Computed values

Pd₅Te₆ [C2/m, No. 12]
functional: r2SCAN meta-GGA
remark: metallic, and in good metals electrons carry most of the heat
electronic thermal conductivity by Wiedemann Franz at 300 K: 11 W/(m K)
bulk over shear modulus: 3.28
longitudinal sound speed: 3.21 km/s
transverse sound speed: 1.50 km/s
mean sound speed: 1.68 km/s
Debye temperature: 174 K
minimum lattice thermal conductivity: 0.42 W/(m K)

Ca₂Ni₇P₄ [Pmn2₁, No. 31]
functional: r2SCAN meta-GGA
remark: metallic, and in good metals electrons carry most of the heat
electronic thermal conductivity by Wiedemann Franz at 300 K (PBEsol): 8.5 W/(m K)
bulk over shear modulus: 1.93
longitudinal sound speed: 6.31 km/s
transverse sound speed: 3.49 km/s
mean sound speed: 3.89 km/s
Debye temperature: 489 K
minimum lattice thermal conductivity: 1.3 W/(m K)

ZrTiW [Imma]
functional: r2SCAN meta-GGA
remark: metallic, and in good metals electrons carry most of the heat
electronic thermal conductivity by Wiedemann Franz at 300 K: 11 W/(m K)
bulk over shear modulus: 4.37
longitudinal sound speed: 4.59 km/s
transverse sound speed: 1.92 km/s
mean sound speed: 2.17 km/s
Debye temperature: 244 K
minimum lattice thermal conductivity: 0.67 W/(m K)

TiTaAl [P6₃/mmc, No. 194]
functional: r2SCAN meta-GGA
remark: metallic, and in good metals electrons carry most of the heat
electronic thermal conductivity by Wiedemann Franz at 300 K: 23 W/(m K)
bulk over shear modulus: 1.66
longitudinal sound speed: 5.74 km/s
transverse sound speed: 3.32 km/s
mean sound speed: 3.69 km/s
Debye temperature: 431 K
minimum lattice thermal conductivity: 1.1 W/(m K)

Y₂MgAg [P4/mmm, No. 123]
functional: r2SCAN meta-GGA
remark: metallic, and in good metals electrons carry most of the heat
electronic thermal conductivity by Wiedemann Franz at 300 K: 18 W/(m K)
bulk over shear modulus: 1.76
longitudinal sound speed: 4.39 km/s
transverse sound speed: 2.50 km/s
mean sound speed: 2.78 km/s
Debye temperature: 281 K
minimum lattice thermal conductivity: 0.60 W/(m K)

SrMgAl₂Ge₂ [P-3m1, No. 164]
functional: r2SCAN meta-GGA
remark: metallic, and in good metals electrons carry most of the heat
electronic thermal conductivity by Wiedemann Franz at 300 K: 37 W/(m K)
bulk over shear modulus: 2.32
longitudinal sound speed: 4.45 km/s
transverse sound speed: 2.33 km/s
mean sound speed: 2.61 km/s
Debye temperature: 279 K
minimum lattice thermal conductivity: 0.65 W/(m K)

L12 NbRu₃ [Pm-3m, No. 221]
functional: r2SCAN meta-GGA
remark: metallic, and in good metals electrons carry most of the heat
electronic thermal conductivity by Wiedemann Franz at 300 K: 56 W/(m K)
bulk over shear modulus: 2.15
longitudinal sound speed: 6.42 km/s
transverse sound speed: 3.44 km/s
mean sound speed: 3.85 km/s
Debye temperature: 469 K
minimum lattice thermal conductivity: 1.2 W/(m K)

Y₄AgZn [P4/mmm, No. 123]
functional: r2SCAN meta-GGA
remark: metallic, and in good metals electrons carry most of the heat
electronic thermal conductivity by Wiedemann Franz at 300 K: 6.8 W/(m K)
bulk over shear modulus: 1.64
longitudinal sound speed: 4.25 km/s
transverse sound speed: 2.47 km/s
mean sound speed: 2.74 km/s
Debye temperature: 272 K
minimum lattice thermal conductivity: 0.57 W/(m K)

CoIrAl₂ [Fm-3m, No. 225]
functional: r2SCAN meta-GGA
remark: metallic, and in good metals electrons carry most of the heat
electronic thermal conductivity by Wiedemann Franz at 300 K: 160 W/(m K)
bulk over shear modulus: 2.02
longitudinal sound speed: 5.79 km/s
transverse sound speed: 3.16 km/s
mean sound speed: 3.53 km/s
Debye temperature: 451 K
minimum lattice thermal conductivity: 1.2 W/(m K)

LaNi₄Al [Cmmm, No. 65]
functional: r2SCAN meta-GGA
remark: metallic, and in good metals electrons carry most of the heat
electronic thermal conductivity by Wiedemann Franz at 300 K: 38 W/(m K)
bulk over shear modulus: 2.32
longitudinal sound speed: 5.29 km/s
transverse sound speed: 2.77 km/s
mean sound speed: 3.10 km/s
Debye temperature: 377 K
minimum lattice thermal conductivity: 1.0 W/(m K)
experiment: LaNi4Al (alloy, P6/mmm): mean speed of sound 3.11 km/s (from resonant ultrasound moduli at 3 K), Debye temperature 375 K (from elastic constants, from resonant ultrasound moduli at 3 K)

CaCuAuSi2 [I-4m2]
functional: r2SCAN meta-GGA
remark: metallic, and in good metals electrons carry most of the heat
electronic thermal conductivity by Wiedemann Franz at 300 K: 70 W/(m K)
bulk over shear modulus: 2.01
longitudinal sound speed: 5.03 km/s
transverse sound speed: 2.75 km/s
mean sound speed: 3.07 km/s
Debye temperature: 352 K
minimum lattice thermal conductivity: 0.87 W/(m K)

YCu4Ga [Cmmm]
functional: r2SCAN meta-GGA
remark: metallic, and in good metals electrons carry most of the heat
electronic thermal conductivity by Wiedemann Franz at 300 K: 68 W/(m K)
bulk over shear modulus: 2.23
longitudinal sound speed: 5.03 km/s
transverse sound speed: 2.67 km/s
mean sound speed: 2.98 km/s
Debye temperature: 360 K
minimum lattice thermal conductivity: 0.95 W/(m K)